Li2IrSi3 in P63/mmc | PBEsol+SOC | electron phonon coupling lambda: 0.50 | three lowest branches share of lambda: 15 % | superconducting temperature: 1.7 K | superconducting temperature anisotropic: 1.8 K | superconducting temperature by McMillan's formula: 2.0 K | superconducting temperature by Allen and Dynes formula: 2.1 K; vs expt.: electron–phonon coupling constant 0.52 (polycrystal, by McMillan's formula, McMillan formula from Tc = 3.7 K and calorimetric Debye temperature); Li2IrSi3 (trigonal, P31c): superconducting temperature 3.8 K (electrical resistivity)
O6 Pb1 Y2 Zr1 in R3, rhombohedral | r²SCANh | computed least direct gap: 4.42 eV | density: 6.54 g/cm³ | energy above competing phases: 82 meV/atom
Ca1 Ga2 Rh3 in P6/mmm, hexagonal | WC | density of states within about 0.2 eV of the Fermi level: 0.515 states/eV per atom
CsTlCu2Br3Cl in P1 | HSE06 | formation energy: -1.04 eV per atom